DFT results

Task: estimate the r²SCAN+U+rVV10 result for triclinic ZrCu2RbCl8 (P-1).
Answer: minimum copper–chlorine bond distance d_min 2.22 Å, minimum zirconium–chlorine bond distance d_min 2.42 Å and minimum rubidium–chlorine bond distance d_min 3.25 Å

Task: estimate the DFT-r2SCAN result for orthorhombic Ru2ScSi (Cmcm).
Answer: imaginary part of the dielectric constant due to interband transitions at 0.5 eV 29, imaginary part of the dielectric constant due to interband transitions at 0.75 eV 25, imaginary part of the dielectric constant due to interband transitions at 1 eV 29, imaginary part of the dielectric constant due to interband transitions at 1.25 eV 32, imaginary part of the dielectric constant due to interband transitions at 1.5 eV 33 and imaginary part of the dielectric constant due to interband transitions at 2 eV 17

Task: estimate the DFT-r2SCAN result for rhombohedral B4C (R-3m).
Answer: mean static relative permittivity εs 8.7, mean polar phonon frequency 123 meV and average phonon energy ⟨ħω⟩ 93 meV
Experimentally, B4C (R-3m) has a static permittivity of 10 (rhombohedral).

Q: What does PBE+D3 give for orthorhombic ZnY2BaO5 (Pnma)?
A: The cell volume per atom is 13.8 A^3/atom.
In experiments on ZnY2BaO5 (Pnma), the volume is 13.81 Å³/atom (diffraction).

Task: estimate the r²SCAN with HSE06 band edges result for a Cl dopant on an O site in triclinic ordered Hf0.5Ti0.5O2 (P-1) (Wyckoff position 2i (0.22, 0.08, 0.88)) (remark: further charges may be stable).
Answer: number of unpaired electrons in the +1 charge state 0.00 and number of unpaired electrons in the 0 charge state 1

Q: What does DFT-r2SCAN give for cubic PtMg (Pm-3m)?
A: The color coordinate L* is 85, the colour parameter a* is -1, the CIELAB b* (+ yellow, − blue) is 1 and the CIELAB chroma is 1.

Task: estimate the r²SCAN+rVV10 result for Rb3Sn2I5Cl2 (I4/mmm).
Answer: computed minimum direct band gap with spin-orbit coupling 0.59 eV

Task: estimate the r²SCAN+rVV10 result for tetragonal Na3AsS4 (P-421c).
Answer: computed minimum direct band gap 1.88 eV